First-principles data

Within DD-r2SCANH with spin-orbit coupling, Cs2CuGaP2 (P4_2/m) is found to have an excess of the least direct gap over the band gap by DD-r2SCANH of 0.00 eV.
Within r2SCAN+rVV10 shifted to the HSE06 gap, C8H8B2F4 (P2_1/c) is found to have a refractive index at long wavelengths of 1.71, an electronic permittivity of 2.91, a refractive index at 589 nm of 1.76, a birefringence at long wavelengths of 0.155, a birefringence at 589 nm of 0.173 and a Abbe number of 18.
Within r2SCAN, HfRuAl (Cmcm) is found to have a mean Bader charge (Hf) of 1.54 e, a mean Bader charge (Ru) of -2.94 e and a mean Bader charge (Al) of 1.40 e.
Within r2SCAN+rVV10, bismuth (Bi) (Cmcm) is found to have a volume of 34 Å³/atom. In experiments on Bi (R-3m), the volume is 35.07 Å³/atom (78 K, diffraction).
Ta2VC2Si (I4mm) was studied in r2SCAN+SOC, where its computed band gap equals 0.0 eV.
Sr2Ir3AuSn4 (P-4m2) was studied in r2SCAN, where its resistivity times mean free path along worst axis equals 42.1 ×10⁻¹⁶ Ω m².
Within r2SCAN+rVV10 with HSE06 band edges, F incorporated on the S sublattice in ordered SrSe0.75S0.25 (R-3m) (in the growth that favours it most) (remark: further charges may be stable) is found to have a formation energy with Fermi level at valence band top (charge +1) of -1.69 eV and a formation energy with Fermi level at valence band top (charge -1) of 4.50 eV.
Within r2SCAN with spin–orbit coupling, Rb2Sn2O3 (R-3m) is found to have a undoped conductivity over relaxation time (600 K) of 9.4e-06 ×10¹⁸ per Ω m s and a undoped conductivity over relaxation time (900 K) of 0.0011 ×10¹⁸ per Ω m s.
Cs2AmNb2O7 (Cmcm) was studied in r2SCAN, where its mean Bader charge (Cs) equals 0.84 e, its mean Bader charge (Am) equals 1.84 e, its mean Bader charge (Nb) equals 2.76 e and its mean Bader charge (O) equals -1.29 e.
Within r2SCAN, HfSn(PO4)2 (C2/m) is found to have a gap slope with pressure of 102 meV/GPa, a computed gap slope with log volume of -5.58 eV, a computed least direct gap slope with log volume of -6.16 eV and a hydrostatic bulk modulus of 54.7 GPa.
Within r2SCAN, NaNiNpS3 (Cmcm) is found to have an energy above hull of 51 meV/atom, a cohesive energy of 4.57 eV/atom, a density of 5.39 g/cm³ and a formation energy with spin-orbit coupling of -1.394 eV/atom.
Sc2ZrGa3 (Cmmm) was studied in r2SCAN, where its nearest neighbours (Sc–Ga) equals 2.88 Å and its nearest neighbours (Zr–Ga) equals 2.90 Å.
Within r2SCAN+U, Zn2CoWO6 (R3) is found to have a highest phonon frequency of 841 cm-1, a highest longitudinal phonon frequency at gamma of 838 cm-1, a mean phonon frequency of 340 cm-1, a Debye temperature of the mean phonon frequency of 652 K, a widest phonon gap of 68 cm-1 and a zero point energy of 63.2 meV/atom.
FePd4Au5 (C2/m) was studied in r2SCAN, where its mean Bader basin volume (Fe) equals 11.0 Å³, its mean Bader basin volume (Pd) equals 15.6 Å³ and its mean Bader basin volume (Au) equals 17.3 Å³.
orthorhombic SrCaSn (100) with a tetragonal CaO2 (001) overlayer was studied in r2SCAN+rVV10 with HSE06 band edges, where its valence offset (film less substrate) equals -3.30 eV and its conduction offset (film less substrate) equals 1.20 eV.
Within r2SCAN+rVV10, a (001) slab of anorpiment (arsenic trisulfide) (S termination above As, S, As, S and S) is found to have a surface energy of 0.1 J/m2.
Sr6AgGa (I4/mmm) was studied in r2SCAN, where its density equals 3.47 g/cm³.
Within r2SCAN, YIn (Cmcm) is found to have a shear modulus of 34 GPa and a Young's modulus of 85 GPa.
Ti2Fe3Al (P4/mmm) was studied in r2SCAN, where its interband ε2 (3 eV) equals 27 and its interband ε2 (5 eV) equals 11.
SnGe3S4 (Pm) (+2.4% biaxial strain in the (001) plane) was studied in r2SCAN+rVV10, where its longest distance from Sn to its first shell of neighbours equals 2.642 Å and its strain normal to the (001) plane equals -1.446 %.
Ca4LaZn5 (P4/mmm) was studied in r2SCAN, where its mean Bader basin volume (Ca) equals 15.5 Å³, its mean Bader basin volume (La) equals 25.6 Å³ and its mean Bader basin volume (Zn) equals 32.2 Å³.
Within r2SCAN+U+rVV10, Mn(H2SO4)2(HSO4)2 (P2_1/c) is found to have a highest phonon frequency of 3202 cm-1, a highest longitudinal phonon frequency at gamma of 3202 cm-1, a mean phonon frequency of 763 cm-1, a Debye temperature of the mean phonon frequency of 1463 K, a widest phonon gap of 1321 cm-1 and a zero point energy of 141.8 meV/atom.
Within PBEsol, Ti3Ag2Ga (P4/mmm) is found to have a density of states within about 0.2 eV of the Fermi level of 1.060 states/eV per atom, a shear modulus (Hill average) of 50.13 GPa, a Young's modulus (Hill average) of 133.2 GPa, an elastic constant C11 of 164.6 GPa, an elastic constant C12 of 110.3 GPa and an elastic constant C13 of 106.2 GPa.
Within r2SCAN+rVV10, Fr2US4 (I4/mmm) is found to have a mean Bader charge (Fr) of 0.83 e, a mean Bader charge (U) of 2.16 e and a mean Bader charge (S) of -0.95 e.
Within r2SCAN+U, In2UMoO8 (Cmmm) is found to have a hole mass (along a) of 4.1 m_e, a hole mass (along b) of 6.3 m_e and a hole mass (along c) of 8.1 m_e.
Within r2SCAN, Sr2Pd3As3 (Immm) is found to have a states at the Fermi level per eV per atom of its element (Sr 4d) of 0.18, a states at the Fermi level per eV per atom of its element (Pd 4d) of 0.27, a states at the Fermi level per eV per atom of its element (As 4s) of 0.024 and a states at the Fermi level per eV per atom of its element (As 4p) of 0.35.
Within r2SCAN+D3(BJ), Ti6Bi2N (P-3m1) is found to have a density of states within about 0.4 eV of the Fermi level of 0.942 states/eV per atom.
The (100) surface of LaAsF (Cmce) was studied in r2SCAN, where its surface energy equals 0.4 J/m2.
Within r2SCAN+rVV10, a (101) slab of Mg5Pd3 (I4/mcm) is found to have a surface energy of 1.1 J/m2.
Cu2Ni3Sn2 (C2/m) (at 3 GPa) was studied in r2SCAN, where its volume equals 15 Å³/atom.
In2WO6 (P2_12_12_1) was studied in r2SCAN, where its electron mass (along b) equals 1.9 m_e, its electron mass (along a) equals 2.1 m_e and its electron mass (along c) equals 5.9 m_e.
Within r2SCAN, MgNi2In (P63/mmc) is found to have an electrons per atom (filled shells, Ni 3d) of 9.0, a band centre from the Fermi level (filled shells, Ni 3d) of -1.58 eV, an electrons per atom (filled shells, In 5s) of 1.4, a band centre from the Fermi level (filled shells, In 5s) of -6.21 eV, an electrons per atom (filled shells, In 5p) of 2.8 and a band centre from the Fermi level (filled shells, In 5p) of -3.14 eV.